DFT results

crystal & space group & system & functional & result & observed \\
\hline
CdAlGaSe$_{3}$Te & #1 & +3% biaxial strain in the (100) plane, other dimensions held & SOGGA11-X & calculated min. direct gap 3.945 eV & - \\
chalcopyrite CdGeP2 & I-42d & - & SCAN & calculated min. direct gap 1.110 eV & band gap 1.8 eV (chalcopyrite, 298 K) \\
CsNO$_{3}$ & #59 & - & DFT-r2SCAN & calculated min. direct gap 3.725 eV & - \\
Sr$_{3}$Bi$_{2}$ & #164 & - & DFT-r2SCAN & calculated min. direct gap 0.681 eV & - \\
MgCd$_{2}$Se$_{3}$ & #156 & - & DFT-PBEsol & calculated min. direct gap 0.945 eV & - \\
Ga2BN3 & Imm2 & at 10 GPa & evGW@r2SCAN & calculated min. direct gap 4.921 eV & - \\
ScO$_{2}$ & #12 & +2.4% biaxial strain in the (001) plane & DFT-HSE06 & calculated min. direct gap 5.426 eV; direction-averaged in-plane stress σ$_{ip}$ (positive for tension) 6.817 GPa & - \\
MgNb$_{2}$O$_{6}$ & #12 & - & AM05 & calculated min. direct gap 3.968 eV & MgNb2O6 (Pbcn): optical gap 4.2 eV (single crystal, 15 K, optical absorption edge) \\